Laboratory data

formula	volume of the unit cell (experimental) [Å³]
Sm2O3 (A-type, P-3m1, 5 atoms per cell, Zr-stabilised, not pure Sm2O3)	73.42
MgCr2O4 (I41/amd, Z = 4, 10 K, high-resolution neutron powder diffraction)	289.3
Rh17S15 (prassoite, Pm-3m, Z = 2)	973.5
ZnFe2As2H2O10 (P21/c, 34 atoms per cell, diffraction)	372.1
NH7BiC3O2SI4 (P21, Z = 4, 296 K, diffraction)	1453
Mn2NiSn (F-43m, 16 atoms per cell)	227
Ge (cubic, Fd-3m, 8 atoms per cell)	181.1
ZrPRu (Pnma, 12 atoms per cell)	181.5
AuZn3 (cubic, Pm-3n, Z = 8)	491.7
LiCaPO4 (P31c, 42 atoms per cell, diffraction)	488.7
Co9S8 (Fm-3m, Z = 4, diffraction)	978.3
Ca2BeSi2O7 (gugiaite, P-421m, 24 atoms per cell)	274.5
Na3B3H2O7 (Pnma, Z = 4, diffraction)	609.3
CrI3 (R-3, hexagonal axes, 24 atoms per cell, diffraction)	808.9
WS2 (tungstenite, P63/mmc, 6 atoms per cell)	106.5
V4GaSe8 (F-43m, Z = 4, diffraction)	1041
NaI (Fm-3m, 8 atoms per cell, 298 K)	270.8
ScTe (NiAs type, P63/mmc, Z = 2)	99.69
Zr2Pd (MoSi2 type, I4/mmm, Z = 2)	119.1
Ni3Ti (η, D0_24, P63/mmc, Z = 4)	185.9
Tl3PbCl5 (tetragonal, P41, 36 atoms per cell, single crystal, X-ray diffraction)	1064
LaAuSn (LiGaGe-type hexagonal, P63mc, Z = 2, single crystal, 296 K, single-crystal XRD)	152.9
Cu2S (high-temperature hexagonal chalcocite, P63/mmc, 6 atoms per cell, 598 K)	93.6
CeNiSb3 (Pbcm, 60 atoms per cell, diffraction)	1440
NaNO3 (calcite type, R-3c, hexagonal axes, Z = 6, 298 K)	374.4
LuNi4Au (MgSnCu4 type, F-43m, Z = 4, X-ray powder diffraction)	335.4
LiB6H6 (Pa-3, 104 atoms per cell, 293 K, diffraction)	878.4
CeCrB4 (Pbam, 24 atoms per cell)	240.6
NaTiSe4 (P21/c, 48 atoms per cell, diffraction)	1145
CaCd2P2 (P-3m1, Z = 1, diffraction)	111.4
Sc (β, bcc, Im-3m, 2 atoms per cell, 1623 K)	52.82
TaC (cubic, Fm-3m, 8 atoms per cell)	88.4